Task: estimate the PBEsol + spin-orbit coupling result for Ta8Rh (I4/mmm).
Answer: electrical resistivity along the a axis at 300 K 32 μΩ cm and resistivity parallel to c at 300 K 13 μΩ cm

Task: estimate the r2SCAN meta-GGA result for LuCu4Al (Cmmm).
Answer: 450 nm reflectance 41 %, 550 nm reflectance 63 %, 633 nm reflectance 76 % and 650 nm reflectance 78 %

Q: What does r2SCAN+rVV10 with HSE06 band edges give for R-3m NaHF2(01-12) on Fd-3m ZnGa2O4(110)?
A: The VBO (NaHF2 − ZnGa2O4) is -2.51 eV and the CBO (NaHF2 − ZnGa2O4) is 2.48 eV.

Task: estimate the r2SCAN meta-GGA result for Ca2PtCu2 (Immm).
Answer: λ at the reflectance dip 560 nm and reflectance at the dip minimum 44 %

Task: estimate the r2SCAN meta-GGA result for the (101) surface plane of Zr5AlPb2 (I4/mcm) (film 12.3 angstroms in thickness).
Answer: work function Φ 3.59 eV

Task: estimate the r2SCAN+rVV10 shifted to the HSE06 gap result for Ag3Sb2F18 (P21/c).
Answer: refractive index at 589 nm nearly normal to the bc plane 1.62, real part of the refractive index for E ∥ b at 589 nm 2.01 and n(589 nm) at 3° from c 2.05

Q: What does PBE0, of the electrons alone, at long wavelengths give for LuZn2Hf2F15 (R3c)?
A: The refractive index is 1.407 and the birefringence Δn is 0.001.

Q: What does r2SCAN meta-GGA give for YbPd5Al2 (I4/mmm)?
A: The net spin moment is 0.00 μ_B/atom.

Task: estimate the r2SCAN+U result for Ca6La2Mn7CrO24 (P-1).
Answer: La 5d PDOS per atom integrated over occupied states 1.2, La 5d-band center vs. E_F (occupied states) -3.80 eV, La 4f PDOS per atom integrated over occupied states 0.2, La 4f-band center vs. E_F (occupied states) -2.73 eV, Mn 3d PDOS per atom integrated over occupied states 4.8 and Mn 3d-band center vs. E_F (occupied states) -4.77 eV

Task: estimate the r2SCAN meta-GGA result for Ba2Pt4In3Sb (P-4m2).
Answer: V_zz at the Ba nucleus 0.68 ×10²¹ V/m², magnitude of e²qQ/h at the Ba site 3.86 MHz, highest nuclear quadrupole resonance frequency of barium 1.98 MHz, V_zz at the Sb nucleus -11.2 ×10²¹ V/m² and asymmetry parameter η of the Sb EFG tensor 0.00

Q: What does r2SCAN meta-GGA give for Lu2(CN2)3 (R-3c)?
A: The 11 component of the elastic stiffness tensor in Voigt notation is 85.5 GPa, the 12 component of the elastic stiffness tensor in Voigt notation is 54.6 GPa, the 13 component of the elastic stiffness tensor in Voigt notation is 76.2 GPa, the 33 component of the elastic stiffness tensor in Voigt notation is 319 GPa, the 44 component of the elastic stiffness tensor in Voigt notation is 24.5 GPa and the 14 component of the elastic stiffness tensor in Voigt notation is 2.4 GPa.

Task: estimate the GGA-PBEsol result for CrSnS2 (R-3m) (remark: not the ground state).
Answer: a-axis lattice constant 3.401 angstrom, c-axis length 24.18 angstrom, theoretical density 4.830 g/cm3 and mean nearest-neighbor separation 2.445 angstrom

Q: What does r2SCAN meta-GGA give for Y3Co3Ru (Cmcm)?
A: The DOS at the Fermi level is 0.62 per eV per atom.

Q: What does r2SCAN meta-GGA give for shandite-type Rh3Sn2S2?
A: The saturation magnetization is 0.050 T and the degree of spin polarisation at the Fermi energy is 5 %.

Q: What does r2SCAN meta-GGA give for Gd3Al4SiO11N (F222)?
A: The theoretical density is 6.00 g/cm3, the energy relative to competing phases is 36 meV per atom and the cohesive energy (E_coh) is 6.65 eV atom⁻¹.

Q: What does r2SCAN meta-GGA give for LiBiF6 (P312)?
A: The a-axis lattice constant is 4.988 angstrom, the c-axis length is 4.780 angstrom, the theoretical density is 5.319 g/cm3 and the mean nearest-neighbor separation is 2.010 angstrom.

Task: estimate the HSE12+SOC result for Ti2GeSi (Pmma).
Answer: N(E) within ~0.2 eV of E_F 0.204 states/eV per atom

Q: What does r2SCAN meta-GGA give for NiCrN2 (I-42d)?
A: The calculated full band gap of the gapped spin channel is 0.54 eV.

Q: What does r2SCAN meta-GGA give for Ba2Au3Ga (Fmmm)?
A: The DOS at the Fermi level is 0.66 per eV per atom.

Task: estimate the r2SCAN shifted to the HSE06 gap result for NaLi3Ti2O6 (C2/m).
Answer: n(0) 2.02, electronic part of the relative permittivity (ε_el) 4.08, index of refraction at 589 nm 2.07, static electronic birefringence 0.128, Δn at 589 nm 0.145 and Abbe number V_d 27

Task: estimate the mBEEF result for UTcC2 (Pnma) (shear strain of +3% between the [001] and [100] directions).
Answer: N(E) within ~0.4 eV of E_F 1.219 states/eV per atom

Q: What does r2SCAN meta-GGA give for Pd5Sn (Cmme)?
A: The bare conduction-electron plasma energy E_p is 3.81 eV, the smallest eigenvalue of the unscreened plasma frequency tensor is 3.70 eV, the localised surface plasmon Q factor (−ε_1/ε_2) for 633 nm light is 0.53, the absorptance averaged over the solar spectrum in the opaque limit is 33 %, the visible light transmittance of a 10 nm film is 25 % and the width of the photon-energy range with hyperbolic dispersion is 0.00 eV.

Q: What does HSE06 hybrid DFT give for Li3IrPd4Cd4In4 (P4/mmm)?
A: The calculated E_g is 0.00 eV.

Q: What does r2SCAN meta-GGA give for TmNiGa (Pnma)?
A: The 44 component of the elastic stiffness tensor in Voigt notation is 48.5 GPa, the 55 component of the elastic stiffness tensor in Voigt notation is 15.8 GPa and the 66 component of the elastic stiffness tensor in Voigt notation is 32.2 GPa.

Task: estimate the r2SCAN+rVV10 result for Sr2SiTe2S2 (P2_1/m) (at 300 kelvin).
Answer: grain-interior phonon thermal conductivity parallel to a at 100 nm grain size 0.77 W/m·K, κ_L ∥ b (within one 100 nm grain) 0.97 W/m·K and single-grain lattice thermal conductivity κ_l (c axis, 100 nm grain) 0.80 W/m·K

Task: estimate the r2SCAN+U result for Mg4Fe7V(SO4)8F8 (P-1) (remark: the magnetic order is undecided).
Answer: net spin moment 0.02 μ_B/atom

Q: What does HSE06 hybrid DFT give for CoSb2O6 (P-31m)?
A: The largest magnitude of the magnetisation integrated over one Co-centred atomic sphere is 2.70 μ_B.
Measurements on CoSb2O6 (P42/mnm) find an ordered moment of 3.3 μB (powder, for Co, neutron diffraction).

Task: estimate the SevenNet-l3i5 (machine-learned potential) result for Fe2Co4AlZn (P4/nmm) (remark: without LO-TO splitting).
Answer: highest optical phonon frequency at Γ 320 cm⁻¹

Q: What does r2SCAN meta-GGA give for SrMg2In2 (P4/nmm)?
A: The ε_2^inter(0.5 eV) is 63, the ε_2^inter(0.75 eV) is 23, the ε_2^inter(1 eV) is 21, the ε_2^inter(1.25 eV) is 19, the ε_2^inter(1.5 eV) is 12 and the ε_2^inter(2 eV) is 15.

Task: estimate the HSE06 hybrid DFT result for YScRuO6 (P-31c).
Answer: calculated lowest direct bandgap 0.48 eV

Q: What does HSE06 hybrid DFT give for monoclinic Lu2O3 (C2/m)?
A: The electronic part of the relative permittivity (ε_el) is 3.90, the refractive index is 1.97, the birefringence Δn is 0.036, the R (below E_g) is 0.107 and the electronic part of the polarisability (α_el) is 7.54 Å³ per formula unit.
Measurements on Lu2O3 (C2/m) find a refractive index of 1.99 (B-type, at 589 nm, only one index listed). Measurements on Lu2O3 (Ia-3) find an electronic permittivity of 4.

Q: What does HSE06 hybrid DFT give for MgAl2O4 (R3m)?
A: The calculated lowest direct bandgap is 6.26 eV and the calculated fundamental gap including spin–orbit effects is 6.25 eV.